DFT results

HSE06 gives In2Ga3P4Sb (Imm2) a volume of 24 Å³ per atom. r2SCAN+U gives CsRb2UF8 (I-4m2) an energy above hull of 11 meV/atom and a density of 4.74 g/cm³. r2SCAN gives TaPt12Sn3 (R-3m) a net magnetic moment of 0.0 μB per atom. vdW-DF2 predicts that Hf4SiC2As (P-6m2) (at the lattice parameters of Ti4SiC2As) has a density of states within about 0.2 eV of the Fermi level of 0.342 states/eV per atom. r2SCAN gives Mg2CuO3 (C2/m) a mean phonon frequency (Cu) of 205 cm-1, a mean phonon frequency (Mg) of 339 cm-1 and a mean phonon frequency (O) of 423 cm-1. r2SCAN+U gives VLiCl3 (C2/m) a formation energy of -1.8 eV per atom. the learned potential PET-MAD, at its own relaxed structure and not DFT's predicts that HfRhAg2O5 (P2_1/c) has a volume in a learned potential, at its own relaxed structure of 12.16 Å³ per atom, a formation energy in a learned potential, at its own relaxed structures of -1.532 eV per atom and an energy above rivals in a learned potential, at its own relaxed structures of 104 meV per atom. MACE-MPA-0 (machine-learned potential) gives bridgmanite (magnesium metasilicate) a volume of 8 Å³ per atom. Measurements on it find a volume of 8.13 Å³/atom (diffraction). r2SCAN, harmonic gives Y3Ru2Cu (P4/mmm) a lowest optical phonon at Γ (negative if imaginary) by r2SCAN of 69 cm⁻¹, a highest phonon at Γ without the LO shift by r2SCAN of 207 cm⁻¹, a lowest phonon among the waves that double the cell (negative if imaginary) by r2SCAN of 36 cm⁻¹, a most imaginary phonon (negative, or 0 if there is none) by r2SCAN of 0 cm⁻¹, a top of the phonon spectrum by r2SCAN of 216 cm⁻¹ and a mean phonon frequency by r2SCAN of 131 cm⁻¹. r2SCAN predicts that lutetium scandium oxide (P6_3cm) has an electron density of states mass of 4.1 m_e, an effective density of conduction states at 300 K of 2.1e+20 per cm³, a distance to the next conduction band of 0.00 eV, a hole mass of 3.9 m_e, a hole density of states mass of 4.2 m_e and an effective density of valence states at 300 K of 2.2e+20 per cm³. HSE06 predicts that K2Np3O14Se2 (P-1) has a calculated least direct gap of 3.37 eV. r2SCAN predicts that IrMn2Si (I-4m2) has an interband ε2 (3 eV) of 20 and an interband ε2 (5 eV) of 11.